Computed values

r2SCAN meta-GGA predicts that ZnRh2Ti in Fm-3m has a σ_abs/V for a small spherical nanoparticle in water at λ = 400–700 nm of 9.2 μm²/μm³ and a σ_abs/V for a small spherical nanoparticle in water at λ = 700–1350 nm of 4.3 μm²/μm³. r2SCAN meta-GGA predicts that Tb4N2Se3 in C2/m has a ratio of bulk modulus to shear modulus of 1.82, a longitudinal sound velocity vL of 4.24 km s⁻¹, a transverse sound velocity of 2.39 km s⁻¹, a Debye velocity of 2.66 km s⁻¹, a θD of 278 K and an amorphous limit of the lattice thermal conductivity of 0.62 W m-1 K-1. DFT (PBEsol) predicts that a substitutional Lu impurity at the Pt site (next to 6 Te) in mitrofanovite Pt3Te4 (1 of 21 replaced) has a D(E) averaged from about 0.4 eV below to about 0.4 eV above EF of 0.367 states/eV per atom. r2SCAN meta-GGA gives Al4Pt3Ca2Ge in P-4m2 a Ca 3d projected DOS at the Fermi level (states/eV per Ca atom) of 0.40, a Pt 5d projected DOS at the Fermi level (states/eV per Pt atom) of 0.22, an Al 3p projected DOS at the Fermi level (states/eV per Al atom) of 0.43, a Ge 4s projected DOS at the Fermi level (states/eV per Ge atom) of 0.079 and a Ge 4p projected DOS at the Fermi level (states/eV per Ge atom) of 0.25. r2SCAN meta-GGA predicts that InPd8V2 in C2/m has a density of states at the Fermi level of 0.73 per eV per atom. HSEsol predicts that Sb substituting for Te (site 1 of 2) in Pt5S2Se6Te2 in P1 (1 in 4) has a D(E) averaged from about 0.4 eV below to about 0.4 eV above EF of 0.137 states/eV per atom. r2SCAN meta-GGA predicts that AlAu2Hf3 in Fd-3m has a real relative permittivity (n² − k²) at 633 nm of -2.3 and an imaginary dielectric function ε2(633 nm) of 20. r²SCAN+rVV10 gives a PtIn2(111)/TiO2(112) [I41/amd] stack a shortest distance across the interface of 2.23 Å and an interface dipole of -1.10 eV. r2SCAN meta-GGA predicts that FeSiP in P4/nmm (remark: the magnetic order is undecided) has a maximum local magnetic moment of 1.05 Bohr magnetons, a magnetization of 0.00 T, a magnitude of the spin polarisation of the Fermi-level density of states of 0.00 % and a FM stabilisation energy against the most favourable competing order of -3 meV per magnetic atom. HSE06 hybrid DFT gives Sn3SrS4 in Pm a ΔEf of -0.9 eV per atom. r2SCAN meta-GGA predicts that antisite Si on the N sublattice paired with interstitial O in beta-Si3N4 in P63/m (remark: Si_N–O_i(+3) can rearrange into a lower defect; the host may rearrange around Si_N–O_i(+3); Si_N–O_i can rearrange into a lower defect) has a metastable (+3/+2) thermodynamic transition level above the valence band edge of 0.44 eV. r²SCAN+rVV10 gives U(C2O4)2·2H2O in C2/c a ratio of bulk modulus to shear modulus of 2.46, a longitudinal sound velocity vL of 4.01 km s⁻¹, a transverse sound velocity of 2.06 km s⁻¹, a Debye velocity of 2.30 km s⁻¹, a θD of 312 K and an amorphous limit of the lattice thermal conductivity of 0.94 W m-1 K-1. r2SCAN meta-GGA gives Al2Cu2Te3Se in C2 a mass per unit volume of 5.16 g/cm3, a formation energy with respect to competing phases of 14 meV per atom and an atomization energy per atom of 3.53 eV per atom. HSE06 hybrid DFT gives Ba3YRh2O9 in P-3m1 a theoretical energy band gap of 0.5 eV. r2SCAN meta-GGA gives MgGa2Se4 in I-4 (on the lattice of MgAl2Se4) a theoretical energy band gap of 2.5 eV. Experiment gives unstrained MgGa2Se4 (defect chalcopyrite-like, tetragonal, I-4) a band gap of 2.96 eV (powder, 300 K, UV-Vis-NIR diffuse reflectance). r2SCAN meta-GGA gives In2Ti2Mg in P4/mbm a d ln M/d ln V of 1.89. r2SCAN meta-GGA predicts that the (012) surface of charge-ordered Co2YBaO5 (terminated by half a plane of O over 2 O, 2 O, Co, Ba2Y2Co2, Co, 2 O, 2 O, 2 O and 2 O) has a surface relaxation Δz of the outer O atoms (relative to the slab center, outward positive) of -0.15 Å. r2SCAN meta-GGA predicts that Zn5Au6Ag in Cmmm has an Ag 4d projected DOS at the Fermi level (states/eV per Ag atom) of 0.042, an Au 5d projected DOS at the Fermi level (states/eV per Au atom) of 0.054 and a Zn 3d projected DOS at the Fermi level (states/eV per Zn atom) of 0.005. r2SCAN meta-GGA predicts that NbPd2 in Immm has a vib. free energy (50 K) of 28 meV per atom, a vib. free energy (100 K) of 24 meV per atom, a vib. free energy (200 K) of 5 meV per atom, a vib. free energy (298 K) of -26 meV per atom, a vib. free energy (600 K) of -163 meV per atom and a vib. free energy (1000 K) of -405 meV per atom. r2SCAN meta-GGA gives the (001) surface of Lu2ZnO4 in C2/m (ending in O over Lu) a surface relaxation Δz of the outer O atoms (relative to the slab center, outward positive) of -0.07 Å. LAK predicts that the (100) surface of Sn4PbSe5 in C2/m (18.3-Å-thick slab) (remark: doubtful: the cells may differ in a second way, such as a distortion that only some of them made, so their differences needn't come from the stated change) has a VBM depth below vacuum of 4.5 eV. r2SCAN meta-GGA predicts that RhNi2Cr in P4/mmm has an electric field gradient Vzz at Cr of 1.12 ×10²¹ V/m², an EFG asymmetry parameter η at the Cr site of 0.00, a magnitude of the Cr quadrupole coupling constant of 4.07 MHz, a maximum chromium nuclear quadrupole resonance (NQR) frequency of 2.04 MHz, an electric field gradient Vzz at Ni of -1.90 ×10²¹ V/m² and an EFG asymmetry parameter η at the Ni site of 0.43. r²SCAN with HSE06's shift predicts that glassy Ge36Si31Te33 (remark: a learned potential made the glass) has a real part of the refractive index at 1550 nm of 4.221. r2SCAN meta-GGA gives Pd8Pt2Ga in C2/m an occupation n_4d per Pd atom of 9.3, a barycentre of the filled part of the Pd 4d band referenced to the Fermi energy of -2.67 eV, an occupation n_5d per Pt atom of 9.0, a barycentre of the filled part of the Pt 5d band referenced to the Fermi energy of -2.96 eV, an occupation n_4s per Ga atom of 1.1 and a barycentre of the filled part of the Ga 4s band referenced to the Fermi energy of -7.03 eV.